Compound & Symmetry & Functional & Remark & Static relative permittivity & experiment \\
\hline
Tl2P2S6 & Immm & r2SCAN+rVV10 & - & 17 & - \\
tetragonal MgCaSr2F8 & I4/mmm & r2SCAN & - & 12 & - \\
orthorhombic SnPbS2 & Pmc2_1 & r2SCAN & - & 29 & - \\
orthorhombic NaOH & Pmn2_1 & r2SCAN & - & 5 & - \\
cubic BaSnO3 & Pm-3m & LDA & doubtful & 19 & static permittivity 17 (perovskite) \\
orthorhombic Sn2CsBr5 & Ima2 & r2SCAN+rVV10 & - & 30 & - \\
monoclinic NbLiO3 & C2/m & PBEsol & - & 18 & NbLiO3 (R3c): static permittivity 28 (single crystal, 298 K, component along modulating field) \\
rhombohedral NbAgCl6 & R-3 & r2SCAN+rVV10 & - & 12 & - \\
orthorhombic NbTiNdO6 & P2_12_12_1 & r2SCAN & - & 74 & NbTiNdO6 (aeschynite, Pnma): static permittivity 52 (ceramic, at microwave frequency) \\
orthorhombic NbTi2O2N3 & Cmc2_1 & r2SCAN & - & 55 & - \\
orthorhombic MgNaF3 & Pnma & r2SCAN+rVV10 & - & 6 & - \\
cubic K2SiF6 & Fm-3m & HSE06 & - & 6 & - \\
rhombohedral Pt2As3P & R-3 & r2SCAN & - & 25 & - \\
rhombohedral TiCdPAs & R3m & PBEsol & doubtful & 21 & - \\
cotunnite HfO2 & Pnma & r2SCAN & - & 26 & HfO2 (phase not stated): static permittivity 25 (298 K) \\
trigonal In2O3 & P-3m1 & PBE & doubtful & 46 & - \\